r2SCAN gives orthorhombic CaV4O6 in Cmcm a bulk modulus of 177 GPa.

r2SCAN gives orthorhombic ordered Mg0.5Cd0.5O in Pna21 a bulk modulus of 116 GPa.

r2SCAN gives tetragonal CrPd6Ga in P4/mmm a bulk modulus of 172 GPa.

r2SCAN predicts that tetragonal Sc2Rh5GeB2 in P4/mbm has a bulk modulus of 217 GPa.

r2SCAN gives CaPt3O4 in Pm-3n a bulk modulus of 208 GPa.

PET-MAD-S 1.6 (machine-learned potential) predicts that tetragonal CaRhN in P4/mmm has a bulk modulus of 106 GPa.

r2SCAN predicts that cubic Zr2Ru6B in Fm-3m has a bulk modulus of 250 GPa.

MACE-MPA-0 (machine-learned potential) gives trigonal ScPd2AgGa2 in P-3m1 a bulk modulus of 101 GPa.

r2SCAN gives cubic MnRuIrSi in F-43m a bulk modulus of 261 GPa.

PBEsol predicts that monoclinic MgAuAl4 in C2/m has a bulk modulus of 85 GPa.

r2SCAN gives hexagonal Zr6ZnBi2 in P-62m a bulk modulus of 108 GPa.

r²SCAN+rVV10 predicts that orthorhombic Y3NiSn3 in Imm2 has a bulk modulus of 75 GPa.

r2SCAN gives monoclinic Hf4Co2In4Sn in P2/m a bulk modulus of 106 GPa.

r2SCAN gives lillianite (Pb3Bi2S6) a bulk modulus of 48 GPa.

r2SCAN predicts that Ni6SiAs in P4/mmm has a bulk modulus of 221 GPa.

PBEsol predicts that monoclinic Ba4PIBr4 in Cm has a bulk modulus of 16 GPa.

PBEsol predicts that MgAuAgIn in F-43m has a bulk modulus of 93 GPa.

r2SCAN predicts that rhombohedral ordered Cd0.2Zn0.8Se in R3m has a bulk modulus of 61 GPa.

PET-OMat-S (machine-learned potential) predicts that cubic Zr3AlC in Pm-3m has a bulk modulus of 132 GPa.

PET-OMat-S (machine-learned potential) predicts that orthorhombic Ta5Ru in Cmmm has a bulk modulus of 209 GPa.

r2SCAN predicts that trigonal CaPtGeO6 in P-31c has a bulk modulus of 118 GPa.

r2SCAN predicts that rhombohedral Hf4C3S in R-3m has a bulk modulus of 201 GPa.

HSE06 gives orthorhombic RuB (ruthenium monoboride) in Immm a bulk modulus of 326 GPa. As measured, RuB (P-6m2) has a bulk modulus of 261 GPa (powder).

MACE-MPA-0 (machine-learned potential) gives orthorhombic AgCd2GaO4 in Ama2 a bulk modulus of 93 GPa.

r²SCAN+U predicts that monoclinic LiBaCrF6 in P21/c has a bulk modulus of 41 GPa.

r2SCAN gives hexagonal Sc3Ir2Cd3 in P-62m a bulk modulus of 106 GPa.

r²SCAN+rVV10 predicts that orthorhombic La3P2Se in Immm has a bulk modulus of 78 GPa.

r2SCAN predicts that orthorhombic AuSc3O6 in Pbca has a bulk modulus of 158 GPa.

r²SCAN+U predicts that rhombohedral Ni2PdTiO6 in R3 has a bulk modulus of 211 GPa.

r2SCAN predicts that orthorhombic SrYZn10 in Pmmm has a bulk modulus of 77 GPa.

r2SCAN gives monoclinic ordered Ba2.5Sr0.5Ga2 in C2/m a bulk modulus of 10 GPa.

r2SCAN predicts that monoclinic Ti2CdI4 in C2/m has a bulk modulus of 11 GPa.